DFT results

[PBEsol+DMFT] LiCo2Si (Fm-3m): electronic heat capacity coefficient γ = 4.768 mJ/(mol K²)
[r²SCAN] Au-Zn-Al compound Au5Zn5Al (#2): energy above hull = 75 meV/atom, cohesive energy = 2.75 eV/atom, states at Fermi level = 0.23 per eV per atom, unenhanced Sommerfeld coefficient = 6.1 mJ/(mol K²), density = 12.34 g/cm³, formation energy with spin-orbit coupling = -0.206 eV/atom
[r²SCAN] Ca-Mg-Rh compound Ca2Mg3Rh (#166): energy above hull = 98 meV/atom, cohesive energy = 2.65 eV/atom, states at Fermi level = 0.30 per eV per atom, unenhanced Sommerfeld coefficient = 4.26 mJ/(mol K²), density = 2.98 g/cm³
[PBEsol+DMFT] Sr2CaCoS6 (P21/c): electronic heat capacity coefficient γ = 69.27 mJ/(mol K²)
[r²SCAN] Ba-Pt-Sn compound BaPt4Sn12 (#204): energy above hull = 0.0 meV/atom, cohesive energy = 4.21 eV/atom, states at Fermi level = 0.44 per eV per atom, unenhanced Sommerfeld coefficient = 17.5 mJ/(mol K²), density = 9.05 g/cm³, formation energy with spin-orbit coupling = -0.438 eV/atom
[r²SCAN] Cu2RhSe4 (P2/m): energy above hull = 27 meV/atom, cohesive energy = 3.65 eV/atom, states at Fermi level = 0.48 per eV per atom, unenhanced Sommerfeld coefficient = 7.98 mJ/(mol K²), density = 6.77 g/cm³
[r²SCAN] ordered Mg0.625Hg0.375 (#193): energy above hull = 0.0 meV/atom, cohesive energy = 1.47 eV/atom, states at Fermi level = 0.26 per eV per atom, unenhanced Sommerfeld coefficient = 0.62 mJ/(mol K²), density = 6.96 g/cm³, formation energy with spin-orbit coupling = -0.281 eV/atom; vs lab value: formation enthalpy = -217 kJ/mol for Mg5Hg3 (298 K, Knudsen effusion mass spectrometry)
[PBEsol+DMFT] Ti-Nb-Al compound TiNbAl (#194): electronic heat capacity coefficient γ = 3.468 mJ/(mol K²)
[r²SCAN] Ca-Mg-Ir compound Ca2MgIr2 (#71): energy above hull = 15 meV/atom, cohesive energy = 4.45 eV/atom, states at Fermi level = 0.51 per eV per atom, unenhanced Sommerfeld coefficient = 5.95 mJ/(mol K²), density = 7.57 g/cm³, formation energy with spin-orbit coupling = -0.417 eV/atom
[r²SCAN] calcium nickel copper antimonide (Ca2Ni3CuSb4) (#115): energy above hull = 45 meV/atom, cohesive energy = 3.74 eV/atom, states at Fermi level = 0.42 per eV per atom, unenhanced Sommerfeld coefficient = 9.8 mJ/(mol K²), density = 6.68 g/cm³, formation energy with spin-orbit coupling = -0.516 eV/atom
[r²SCAN] Fe-Rh compound Fe2Rh (#164): energy above hull = 2 meV/atom, cohesive energy = 5.12 eV/atom, states at Fermi level = 0.22 per eV per atom, unenhanced Sommerfeld coefficient = 1.56 mJ/(mol K²), density = 9.22 g/cm³
[r²SCAN] monoclinic silver(I) carbonate (Ag2CO3): isochoric heat capacity (50 K) = 39.6 J/(mol K), isochoric heat capacity (100 K) = 69.0 J/(mol K), isochoric heat capacity (200 K) = 92.4 J/(mol K), isochoric heat capacity (298 K) = 106.2 J/(mol K), isochoric heat capacity (600 K) = 129.6 J/(mol K), isochoric heat capacity (1000 K) = 141.0 J/(mol K); vs lab value: heat capacity = 112.26 J/(mol K) (298 K)
[r2SCAN+rVV10] LaSb2 (lanthanum diantimonide) (#14): energy above hull = 0.0 meV/atom, cohesive energy = 4.32 eV/atom, states at Fermi level = 0.03 per eV per atom, unenhanced Sommerfeld coefficient = 0.21 mJ/(mol K²), density = 6.87 g/cm³, formation energy with spin-orbit coupling = -1.047 eV/atom; vs lab value: LaSb2 (Cmce): formation enthalpy = -276 kJ/mol (300 K, direct-reaction isoperibol calorimetry)
[r²SCAN] TaCr3Al2C2 (P3m1): energy above hull = 92 meV/atom, cohesive energy = 5.30 eV/atom, states at Fermi level = 0.51 per eV per atom, unenhanced Sommerfeld coefficient = 9.60 mJ/(mol K²), density = 7.08 g/cm³, formation energy with spin-orbit coupling = -0.202 eV/atom
[r²SCAN] Ni-Pt compound Ni4Pt (#74): energy above hull = 73 meV/atom, cohesive energy = 4.86 eV/atom, states at Fermi level = 1.13 per eV per atom, unenhanced Sommerfeld coefficient = 13.25 mJ/(mol K²), density = 12.23 g/cm³, formation energy with spin-orbit coupling = 0.003 eV/atom
[r2SCAN, harmonic] BaNi3P7 (Imm2), element: Ba: ratio of the lowest phonon gap's upper edge to its lower (1 if there is no gap) by r2SCAN = 1.04, zero-point energy by r2SCAN = 41.6 meV per atom, vibrational entropy at 298 K by r2SCAN = 333 J/(mol K), mean frequency of Ba's vibrations by r2SCAN = 46 cm⁻¹, mean force constant of Ba by r2SCAN = 20 N/m, root-mean-square displacement of Ba along one axis at 0 K by r2SCAN = 0.0552 Å